Simulation summary

r2SCAN gives tetragonal MgGaAlS4 (space group I-4) a mean Bader basin volume V_Bader of Mg of 6.4 Å³, a mean Bader basin volume V_Bader of Ga of 12.5 Å³, a mean Bader basin volume V_Bader of Al of 5.2 Å³ and a mean Bader basin volume V_Bader of S of 32.7 Å³. PBEsol predicts that tetragonal YNi2Si2 (space group I4/mmm) has a D_calc of 5.996 g/cm^3, a ⟨d_NN⟩ of 2.427 Å, an a of 3.912 Å, a unit-cell edge length c of 9.498 Å and an average distance from the Y site to its 16 nearest neighbors of 3.047 Å. As measured, it has a = 3.955, c = 9.568 Å (powder, X-ray diffraction). SOGGA predicts that trigonal InGa3P3Sb (space group P3m1) has a lowest zone-center optical phonon frequency (negative if imaginary) of 40.47 cm-1. HSE06+BSE gives orthorhombic Mg2HfO4 (space group Pbam) a binding energy of the lowest zero-momentum exciton of 0.729 eV, an optical gap (lowest bright exciton) of 5.339 eV and an index of refraction at 589 nm (excitons included) of 1.934. r2SCAN with HSE06 band edges gives Cl on O's site in CaSc2O4 (space group Cmcm) (site 4c at 0 0.45 0.25, in the growth that favours it most) (remark: further charges may be stable) a formation energy in the +1 charge state with the Fermi level at the valence band maximum of -2.08 eV. r2SCAN predicts that Li4Pu3ZrS8 (space group R-3m) has a d_NN(Zr–S) of 2.62 Å, a d_NN(Li–S) of 2.70 Å and a d_NN(Pu–S) of 2.77 Å. r2SCAN predicts that LaTh5N6 (space group C2/m) has a mean atomic volume of 17.5 Å^3/atom. r2SCAN gives SmAgUO5 (space group P-1) a D_calc of 7.85 g/cm^3 and an energy above the convex hull of competing phases of 14 meV atom⁻¹. r2SCAN predicts that tetragonal CuAg2 (space group I4/mmm) has an electronic DOS at the Fermi energy of 0.27 per eV per atom. LDA predicts that CdI2-type titanium(IV) telluride has a N(E) within ~0.2 eV of E_F of 0.514 states/eV per atom and a Fermi velocity averaged over the Fermi surface of 3.981 10⁵ m/s. r2SCAN gives cubic Sc11Ir4 (space group Fm-3m) a mean atomic volume of 19.8 Å^3/atom. When it is measured, the volume is 19.83 Å³/atom (diffraction). r2SCAN with HSE06 band edges predicts that a Si_Al center in zincblende aluminium arsenide (growth conditions most conducive to defect formation) (remark: further charges may be stable) has a formation energy for E_F in the middle of the band gap of 0.33 eV. r2SCAN predicts that monoclinic Mg2In6Ga (space group C2/m) has a single-crystal elastic constant C46 of -0.4 GPa. r2SCAN gives tetragonal Fe3B (triiron boride) (space group P42/n) a net magnetization of 1.82 μB/atom. r2SCAN+rVV10 gives YSi2(103) [I41/amd] deposited on Er(0001) [P63/mmc] an ideal work of separation of 2.54 J/m^2, a minimum distance across the interface d_min of 2.77 Å and a contact potential difference (CPD) of 0.90 eV. r2SCAN gives monoclinic TaMoAu (space group P21/m) a mean atomic volume of 16.9 Å^3/atom. r2SCANh predicts that orthorhombic CdZnHfS4 (space group Imma) has a mean atomic volume of 21.4 Å^3/atom. LDA predicts that monoclinic Rb2TlInO4 (space group P2/m) has a relative permittivity ε_r (electronic contribution, averaged over directions) of 4.642 and a static refractive index n(0) averaged over directions of 2.155. r2SCAN predicts that SiPd2 (space group I4/mmm) (+2.25% shear strain between [100] and [001]) (remark: doubtful) has a maximum first-shell bond length around palladium of 2.967 Å. r2SCAN with HSE06 band edges predicts that a Zn_i center in orthorhombic MgZn2S3 (space group Imm2) (growth conditions most conducive to defect formation) has a formation energy in the +2 charge state with the Fermi level at the valence band maximum of -1.98 eV, a formation energy in the 0 charge state with the Fermi level at the valence band maximum of 3.81 eV, a formation energy in the -1 charge state with the Fermi level at the valence band maximum of 7.78 eV, a formation energy in the -2 charge state with the Fermi level at the valence band maximum of 12.09 eV and a formation energy in the -3 charge state with the Fermi level at the valence band maximum of 15.82 eV. r2SCAN gives orthorhombic Y6Rh5Cu (space group Cmmm) a ΔE_f of -0.77 eV/atom. r2SCAN predicts that the Y 3d core level of orthorhombic lanthanum yttriate (reference: yttrium, in space group 194) has a binding energy E_B (E_VBM = 0) of 154.23 eV, a core-level shift (CLS) of -1.57 eV, an initial-state core-level shift of -3.95 eV and a screening correction to the initial-state core-level shift of 2.38 eV. r2SCAN predicts that monoclinic SrPd(SeO3)2 (space group C2/c) has a mean atomic volume of 15.9 Å^3/atom. r2SCAN gives Pb4Zr3TiO12 (space group Cm) a spontaneous electric polarisation (P_s) of 81.0 μC/cm2, an upper bound on the polarization switching barrier of 39.2 meV atom⁻¹, a polar double-well depth (upper bound) of 39.2 meV atom⁻¹, an intrinsic coercive field E_c (upper bound) of 9.3 MV/cm and an E_nonpolar − E_polar of 39.2 meV atom⁻¹. r2SCAN predicts that a (100)-oriented surface of tetragonal Zn32O15Se16S (space group I-4) has a γ_surf of 1.41 J/m^2. HSE06 predicts that VCrAl (space group I4mm) has a calculated energy gap of 0.86 eV. HSE06 predicts that Pb8S5SeTe2 (space group P2/m) (+3% uniaxial strain along [001]) has a calculated smallest direct gap of 0.628 eV, an energy relative to the unstrained structure of 3.785 meV atom⁻¹ and a uniaxial stress σ (positive in tension) of 1.622 GPa. PBEsol gives tetragonal Mn2NiSi (space group P4/mmm) a D_calc of 7.441 g/cm^3, a ⟨d_NN⟩ of 2.462 Å, an a of 3.482 Å, a unit-cell edge length c of 3.619 Å and an average distance from the Ni site to its 8 nearest neighbors of 2.487 Å. HSE06 predicts that TiIrBi (space group F-43m) has a calculated energy gap of 1.31 eV. r2SCAN gives orthorhombic Ca2NbO4 (space group Pbam) a calculated energy gap of 0.68 eV. r2SCAN+U predicts that cubic Cu3Fe4CmO12 (space group Im-3) has an electron density-of-states effective mass of 28 m_0, a N_C (300 K) of 3.6e+21 cm^-3, an energy offset of the next same-spin conduction band of 0.00 eV, a hole effective mass m_h* of 5.3 m_0, a valence band DOS mass of 11 m_0 and a N_v at room temperature of 9e+20 cm^-3. r2SCAN+U gives triclinic Ni2Mn3Sb(PO4)6 (space group P1) an incompressibility of 135 GPa.